Calculated properties

Ba2SrWO6 (space group C2/m)
functional: a hybrid's calculation of manganese's light (HSE06 ΔSCF on r2SCAN+U's structure, scaled to measurement)
Mn²⁺ photoluminescence (PL) energy: 2.058 eV

orthorhombic Mg<sub>2</sub>PO<sub>4</sub>Cl (space group Pna2<sub>1</sub>, No. 33)
functional: a hybrid's calculation of manganese's light (HSE06 ΔSCF on r2SCAN+U's structure, scaled to measurement)
Mn²⁺ photoluminescence (PL) energy: 2.051 eV

tetragonal CdMgSe<sub>2</sub> (space group I-42d, No. 122)
functional: a hybrid's calculation of manganese's light (HSE06 ΔSCF on r2SCAN+U's structure, scaled to measurement)
Mn²⁺ photoluminescence (PL) energy: 2.197 eV

B1 quicklime
functional: a hybrid's calculation of manganese's light (HSE06 ΔSCF on r2SCAN+U's structure, scaled to measurement)
Mn²⁺ photoluminescence (PL) energy: 2.113 eV